{"compound": "MgSiAsP", "space_group": "I212121", "system": "at 600 K", "method": "r2SCAN", "lattice thermal conductivity [W/(m K)]": 7.9, "isotopically pure lattice thermal conductivity [W/(m K)]": 7.9, "lattice thermal conductivity in 100 nm grains [W/(m K)]": 4.3, "lattice thermal diffusivity [mm²/s]": 4.4, "isochoric heat capacity [MJ/(m³ K)]": 1.80, "heat capacity weighted anharmonic linewidth percent of frequency": 1.4}
{"compound": "Sn₄OF₆", "space_group": "P2₁2₁2₁", "method": "r²SCAN shifted to the HSE06 gap", "refractive index at long wavelengths": 1.85, "electronic permittivity": 3.44, "refractive index at 589 nm": 1.92, "birefringence at long wavelengths": 0.021, "birefringence at 589 nm": 0.030, "Abbe number": 18}
{"compound": "mercury cadmium sulfide (HgCd₂S₃)", "space_group": "Cmc2₁", "method": "r2SCAN", "powder d [pm/V]": 15.2, "largest d with pump and harmonic polarised alike [pm/V]": 26.7, "Miller ratio [pm/V]": 0.101}
{"compound": "AcZn₂PN₄", "space_group": "I4̄2m", "system": "neutral missing Ac atom, 32-atom supercell, elemental reference states", "method": "N12", "remark": "doubtful: it includes the strain energy of another functional's geometry", "defect formation energy [eV]": 7.0}
{"compound": "V₂B₃(010) (Cmcm) on top of Cu₂CdSnTe₄(001) (I4̄2m)", "method": "r²SCAN+rVV10", "shortest distance across [Å]": 2.13, "interface dipole [eV]": -0.456}
{"compound": "Ca3GdTe4", "space_group": "R-3m", "method": "r2SCAN", "net moment [μB/atom]": 0.0}
{"compound": "SiSb", "space_group": "C2/m", "method": "r²SCAN+rVV10", "electron mass (along b) [m_e]": 0.15, "electron mass (at 17° from [10−1]) [m_e]": 0.30, "electron mass (at 11° from [101]) [m_e]": 3.1}
{"compound": "lithium calcium phosphide (LiCaP)", "space_group": "Pnma", "method": "r²SCAN shifted to the HSE06 gap", "calculated onset above band gap [eV]": 0.51, "onset of direct absorption at 10 per μm [eV]": 3.01, "direct absorption at 589 nm [per μm]": 0.020, "efficiency of an ideal solar cell 0.5 μm thick by direct absorption [%]": 11.4}
{"compound": "NbMo₂Se₄Te₂", "system": "neutral Te antisite on the Se site (next to 2 Mo and 1 Nb) in a sheet, 27-site supercell", "method": "OFR2", "density of states within about 0.4 eV of the Fermi level [states/eV per atom]": 0.521}
{"compound": "Ba₃As₂P₄O₁₆", "space_group": "C2/c", "system": "interstitial As, at the allowed chemical potentials that minimize its formation energy", "method": "r²SCAN with HSE06 band edges", "remark": "further charges may be stable", "formation energy with Fermi level in mid gap [eV]": 3.31}
{"compound": "hafnium indium carbide (Hf₄InC₃)", "space_group": "P6₃/mmc", "method": "r2SCAN", "resistivity times mean free path along worst axis [×10⁻¹⁶ Ω m²]": 85.4}
{"compound": "ordered Sc₀.₂Al₀.₈N", "space_group": "Immm", "system": "-2.4% (001) biaxial strain", "method": "r2SCAN", "hole mass (harmonic mean over directions) [m_e]": 0.521, "median energy of the optical transitions [eV]": 9.380, "mean in-plane stress, positive in tension [GPa]": -16.57}
{"compound": "K5GaO4", "space_group": "Pmmn", "method": "r2SCAN", "energy above hull [meV/atom]": 56, "cohesive energy [eV/atom]": 3.41, "density [g/cm³]": 2.81}
{"compound": "Sc3GeTe2", "space_group": "C2/c", "method": "r2SCAN", "states at the Fermi level [per eV per atom]": 0.40}
{"compound": "francium copper fluoride (Fr₃CuF₆)", "space_group": "P1̄", "method": "r2SCAN", "mean Bader basin volume (Fr) [Å³]": 38.3, "mean Bader basin volume (Cu) [Å³]": 7.1, "mean Bader basin volume (F) [Å³]": 15.5}
{"compound": "rubidium thallium vanadium oxide (Rb₃TlV₂O₈)", "space_group": "P3̄m1", "method": "r2SCAN", "hole mass (in the ab plane) [m_e]": 3.7, "hole mass (along c) [m_e]": 4.0}
{"compound": "barium copper arsenide (BaCu₄As₂)", "space_group": "R3̄m", "system": "electron carriers", "method": "r²SCAN + spin-orbit coupling", "remark": "The undoped crystal's own electrons and holes change the coefficient by 10 μV/K or more up to 10²¹ per cm³ at 300 K, up to 10²¹ at 600 K and up to 10²¹ at 900 K, and the second set's often at heavier doping and lower temperature too. Those values hang on the overlap, and on giving electrons and holes the same relaxation time. r2SCAN can close a real gap", "Seebeck coefficient at 900 K (doping 1e+21 per cm³) [μV/K]": -12}
{"compound": "indium niobium chloride (In₂Nb₃Cl₉)", "space_group": "C2/m", "method": "r2SCAN", "energy above hull [meV/atom]": 0.0, "cohesive energy [eV/atom]": 3.96, "density [g/cm³]": 3.74}
{"compound": "NH₄MnAs₃S₆", "space_group": "R3", "method": "r2SCAN", "electron mass (in the ab plane) [m_e]": 2.3, "electron mass (along c) [m_e]": 0.98}
{"compound": "ordered Sc₂Ga₀.₅Al₀.₅N", "space_group": "P6̄m2", "method": "r2SCAN", "reflectance (450 nm) [%]": 45, "reflectance (550 nm) [%]": 49, "reflectance (633 nm) [%]": 45, "reflectance (650 nm) [%]": 45}
{"compound": "(100)-oriented AlB₂PAs₂ surface", "space_group": "Imm2", "system": "8.8 Å thick film", "method": "HLE17", "surface electron affinity [eV]": 5.3}
{"compound": "MnPt3O6", "space_group": "Cmmm", "method": "r²SCAN+U", "energy of formation [eV/atom]": -1.0}
{"compound": "Ag2GaBTeSe3", "space_group": "P1", "method": "vdW-DF3-opt2", "calculated band gap [eV]": 0.8}
{"compound": "ordered Cd₀.₅Zn₀.₅Se", "space_group": "Pmn2₁", "system": "hole-type charge carriers", "method": "r²SCAN + spin-orbit coupling", "Seebeck coefficient at 900 K (doping 1e+18 per cm³) [μV/K]": 652, "Seebeck coefficient at 900 K (doping 1e+19 per cm³) [μV/K]": 455, "Seebeck coefficient at 900 K (doping 1e+20 per cm³) [μV/K]": 267, "Seebeck coefficient at 900 K (doping 1e+21 per cm³) [μV/K]": 118}
{"compound": "silver indium selenide", "space_group": "R3̄m", "method": "r2SCAN", "mean phonon frequency (Ag) [cm-1]": 65, "mean phonon frequency (In) [cm-1]": 105, "mean phonon frequency (Se) [cm-1]": 117}
{"compound": "Ta₂Ni(211) (I4/mcm) on top of PtSn₂(110) (Fm3̄m)", "method": "r²SCAN+rVV10", "work of separation [J/m²]": 3.12, "shortest distance across [Å]": 2.57, "contact potential [eV]": -0.19}
{"compound": "intermetallic Pd₃Sn", "space_group": "R3̄m", "method": "HSE06", "volume [Å³/atom]": 16, "measured": "Pd3Sn (Pm-3m): volume 15.71 Å³/atom (diffraction)"}
{"compound": "AuAsO₄", "space_group": "Cc", "method": "r²SCAN+rVV10", "exfoliation energy [meV/Å²]": 20.7, "exfoliation energy [meV/atom]": 58, "layer ionisation energy [eV]": 7.96, "layer electron affinity [eV]": 5.66}
{"compound": "Zr₃PoCl₇", "space_group": "P1", "method": "r²SCAN+rVV10", "mean Bader basin volume (Zr) [Å³]": 14.3, "mean Bader basin volume (Po) [Å³]": 44.4, "mean Bader basin volume (Cl) [Å³]": 30.0}
{"compound": "copper gold aluminum oxide (CuAuAl₂O₄)", "space_group": "P6̄m2", "system": "T = 600 K", "method": "r2SCAN", "lattice thermal conductivity (a) [W/(m K)]": 17, "lattice thermal conductivity (b) [W/(m K)]": 17, "lattice thermal conductivity (c) [W/(m K)]": 9.8}
{"compound": "magnesium zirconium selenide (MgZrSe₂)", "space_group": "P6₃/mmc", "system": "(101̄0) surface plane, 9.6 Å thick film", "method": "SG4", "remark": "doubtful: it includes the strain energy of another functional's geometry", "surface energy [J/m2]": 1.1}
{"compound": "sodium cadmium vanadium oxide (NaCdVO₄)", "space_group": "Cmcm", "method": "HSE06", "calculated band gap [eV]": 4.7}